DFT-r2SCAN predicts that tetragonal SrScZn₂ (P4/mmm, tetragonal) has a resistivity times mean free path along worst axis of 60.5 ×10⁻¹⁶ Ω m².

DFT-r2SCAN gives tetragonal YSc₄Mg (P4/mmm, tetragonal) a density of 3.13 g/cm³.

r²SCAN+rVV10 gives monoclinic MoSnSSe₃ (Cm, monoclinic) a density of 5.606 g/cm³, a mean distance to the nearest neighbour of 2.515 Å, a lattice constant a of 13.46 Å, a lattice constant b of 3.564 Å, a lattice constant c of 6.730 Å and a β of the conventional cell of 117.4 °.

WC gives TlAsH4 (C2) (remark: doubtful: it includes the strain energy of another functional's geometry) an energy of formation of 0.3 eV per atom.

DFT-r2SCAN gives orthorhombic Cr₃Ni₂Rh₃ (Immm, orthorhombic) a states at the Fermi level of 0.92 per eV per atom.

DFT-r2SCAN gives tetragonal BaLa₄In₅ (P4/mmm, tetragonal) a unscreened plasma energy of free electrons of 3.15 eV, a least unscreened plasma energy over polarisations of 2.53 eV, a lowest plasmon of 9.95 eV, a plasmonic quality −ε1/ε2 at 633 nm of 0.20, a sunlight absorbed by an opaque piece of 40 % and a daylight through a 10 nm film of 23 %.

DFT-PBEsol gives trigonal AuCu₅Sn₆(112̄0) (P3̄1m, trigonal) (slab thickness = 3.6 Å) a surface energy of 0.8 J/m².

DFT-PBEsol predicts that orthorhombic BaZnAuGa₂ (Imm2, orthorhombic) has a density of states within about 0.2 eV of the Fermi level of 0.472 states/eV per atom, a shear modulus (Hill average) of 28.91 GPa, a Young's modulus (Hill average) of 75.44 GPa, a Drude plasma energy (mean over directions) of 4.943 eV, a resistivity times mean free path, ρλ (mean over directions) of 14.25 10⁻¹⁶ Ω m² and a Poisson's ratio (Hill average) of 0.305.

DFT-r2SCAN gives cubic HfFe₄Rh (F4̄3m, cubic) a field gradient Vzz (Hf) of 0.00 ×10²¹ V/m², a field gradient Vzz (Fe) of -6.15 ×10²¹ V/m², a field gradient's asymmetry (Fe) of 0.00 and a field gradient Vzz (Rh) of 0.00 ×10²¹ V/m².

DFT-r2SCAN gives orthorhombic NaLuF₄ (Pnma, orthorhombic) a volume of 12 Å³ per atom.

DFT-r2SCAN predicts that monoclinic Ba₃ScRhBi₄ (Cm, monoclinic) has an energy of formation of -0.9 eV per atom.

DFT-PBEsol predicts that orthorhombic La₃Rh₂Ag₂Ge₄ (Immm, orthorhombic) (remark: doubtful: it relaxed to a cell whose proportions differ from the given one's by over 8%) has a density of states within about 0.4 eV of the Fermi level of 0.605 states/eV per atom.

DFT-r2SCAN predicts that orthorhombic ScAgGaSn (Pmmm, orthorhombic) has a field gradient Vzz (Sc) of -0.18 ×10²¹ V/m², a field gradient's asymmetry (Sc) of 0.56, a quadrupole coupling size (Sc) of 0.983 MHz, a highest NQR line (Sc) of 0.204 MHz, a field gradient Vzz (Ag) of 1.92 ×10²¹ V/m² and a field gradient's asymmetry (Ag) of 0.36.

r²SCAN+rVV10 predicts that an AlSb(100)/FeAs₂(101) stack has a work of separation of 2.06 J/m², a shortest distance across of 2.46 Å and an interface dipole of 0.496 eV.

a Pourbaix diagram (r²SCAN, with tabulated energies of ions and oxides) predicts that cubic FeNi₇ (Fm3̄m, cubic) (pH: 7) has a driving force to decompose in water at pH 7 and 1.23 V of 2.58 eV per atom, a share of its atoms other than O and H that dissolve or leave as gas at pH 7 and 1.23 V of 81 % and a volume of the solids with oxygen that it turns into at pH 7 and 1.23 V, over its own of 0.4.

r²SCAN+rVV10 predicts that KNp2S4 (P2/m) has a nearest neighbours (Np–S) of 2.72 Å and a nearest neighbours (K–S) of 3.22 Å.

r²SCAN+rVV10 predicts that a neutral vacant selenium site in 3R-MoSeS (in the selenium-rich limit) has a defect formation energy of 2.7 eV.

DFT-r2SCAN predicts that Hf2Ti3In3 (Immm) has a states at the Fermi level per eV per atom of its element (Hf 5d) of 0.66, a states at the Fermi level per eV per atom of its element (Ti 3d) of 0.69, a states at the Fermi level per eV per atom of its element (In 5s) of 0.013 and a states at the Fermi level per eV per atom of its element (In 5p) of 0.13.

r²SCAN+U gives Ba2TmCu3O6 (P4/mmm) an electrons per atom (filled shells, Ba 5p) of 5.9, a band centre from the valence band top (filled shells, Ba 5p) of -11.44 eV, an electrons per atom (filled shells, Tm 5d) of 1.2, a band centre from the valence band top (filled shells, Tm 5d) of -3.79 eV, an electrons per atom (filled shells, Cu 3d) of 9.4 and a band centre from the valence band top (filled shells, Cu 3d) of -3.47 eV.

r²SCAN+rVV10 predicts that monoclinic NiSnSe₄ (C2/m, monoclinic) has an exfoliation energy of 26.6 meV/Å², an exfoliation energy of 104 meV/atom, a layer ionisation energy of 5.69 eV and a layer electron affinity of 5.40 eV.

DFT-r2SCAN gives hexagonal TiTaSnC (P6₃mc, hexagonal) a shear modulus of 80 GPa and a Young's modulus of 207 GPa.

DFT-r2SCAN predicts that hexagonal Y₃IrAl₃GeSi (P6̄, hexagonal) has a bulk modulus of 104 GPa.

DFT-HSE06 predicts that tetragonal Ca₂MgSiTe (P4/nmm, tetragonal) has a computed band gap of 0.5 eV.

DFT-PBEsol predicts that Y6ScAlN8 (P2/m) has a volume of 13 Å³ per atom.